DFT results

* tetragonal MnNi2Pd9 (P4/mmm, #123): DFT-r2SCAN product of resistivity and electron mean free path along the least favourable axis 10.4 ×10⁻¹⁶ Ω m², transport spin polarisation 47 %
* tetragonal gallium selenide (GaSe) (I4/mmm, #139): PET-OMat-S (machine-learned potential) average volume per atom 21 Å3/atom [measured: GaSe (P63/mmc): volume 24.24 Å³/atom (diffraction)]
* orthorhombic Cs2CoS2 (Ibam, #72), at 300 K: r2SCAN+rVV10 lattice thermal conductivity along the a axis 0.97 W/m·K, lattice thermal conductivity κl in the b direction 0.52 W/m·K, lattice thermal conductivity along the c axis 2.0 W/m·K
* orthorhombic cadmium selenate (CdSeO4) (Pmn21, #31): r2SCAN+rVV10 B0 64 GPa
* Rb2NaLiSe2 (Ibam): r2SCAN+rVV10 shifted to the HSE06 gap direct optical absorption onset E_onset at 1 μm⁻¹ 3.25 eV, calculated onset–gap separation (E_onset − E_gap) 0.10 eV, direct optical absorption onset E_onset at 10 μm⁻¹ 4.17 eV, direct absorption coefficient at 589 nm 0.00 per μm, limiting efficiency of a 0.5-micrometre-thick solar cell based on the direct absorption spectrum 2.4 %
* hexagonal Ni3In (P63/mmc, #194), at 300 K: DFT-r2SCAN cubic anharmonic force as a percentage of the harmonic force at classical thermal displacements 18, four-phonon percentage of the total scattering rate of heat-carrying phonons 7, 100 × κC/(κP + κC) 5
* tetragonal Y2Ta2GeSi (P4mm, #99): DFT-r2SCAN ⟨q_Bader⟩(Y) 1.51 e, ⟨q_Bader⟩(Ta) 0.40 e, ⟨q_Bader⟩(Ge) -1.89 e, ⟨q_Bader⟩(Si) -1.92 e
* tetragonal RbKTe (P4/nmm, #129): r2SCAN+rVV10 κ_lat along the a axis at 300 K from the phonon Boltzmann equation in r2SCAN 0.92 W/m·K, b-axis lattice thermal conductivity at 300 K from the Boltzmann transport equation with r2SCAN 0.92 W/m·K, lattice thermal conductivity κL in the c direction at 300 K from the phonon BTE with the r2SCAN functional 0.73 W/m·K, Λ at κ_cum/κL = 0.5 (r2SCAN phonon BTE, 300 K) 7.2 nm, directionally averaged lattice thermal conductivity κl at 300 K for a monoisotopic composition (Peierls–Boltzmann equation, r2SCAN) 0.86 W/m·K, four-phonon scattering rate of heat-carrying phonons normalized to their total rate at 300 K (Boltzmann equation, r2SCAN functional) 24.0 %
* monoclinic AlMoO3 (P21/m, #11): Boltzmann equation in r2SCAN+U (remark: without scattering by spins) κ_lat anisotropy ratio (max/min) at 300 K from BTE calculations using r2SCAN with a Hubbard U correction 2.67, κ_lat along the lowest-conductivity axis (T = 300 K, BTE, r²SCAN+U) 16.61 W/m·K, directionally averaged κL at 300 K (BTE, r2SCAN+U) 29.20 W/m·K
* tetragonal In3Ga2Al2As7 (I-4m2, #119): vdW-DF-cx (remark: doubtful: it includes the strain energy of another functional's geometry) heat of formation -0.3 eV atom⁻¹
* CaSc3Ag4 (P4/mmm): DFT-r2SCAN per-atom electron population of the occupied Sc(3d) states 1.9, occupied Sc 3d band center relative to the Fermi level -1.59 eV, per-atom electron population of the occupied Ag(4d) states 9.8, occupied Ag 4d band center relative to the Fermi level -5.24 eV
* orthorhombic Ca2Pt3Al9 (Cmcm, #63): DFT-r2SCAN calculated band gap with SOC 0.00 eV
* tetragonal Ba4LaS5 (I4/m, #87): r2SCAN+rVV10 average volume per atom 31 Å3/atom
* rhombohedral MnW3(PO4)6 (R3, #146): r2SCAN+U energy above the convex hull 16 meV/atom, theoretical density 4.15 g/cm³
* monoclinic Sr2Ge2Se5 (P21/c, #14), selenium monovacancy (V(Se)), site 4e at 0.1 0.09 0.94: r2SCAN+rVV10 with HSE06 band edges (remark: further charges may be stable) ε(+/2+) − Ev 0.31 eV, Ec − ε(+/2+) 1.84 eV, ε(0/+) − Ev 0.50 eV, Ec − ε(0/+) 1.65 eV, ε(2-/0) − Ev 1.83 eV, Ec − ε(2-/0) 0.32 eV
* amorphous SiO2, C on O's site, mean over sites: DFT-HSE06 (remark: this method failed its lab check; a learned potential made the glass; HSE06 spreads holes too much in silica) ε(2-/-) − Ev 6.65 eV, Ec − ε(2-/-) 0.84 eV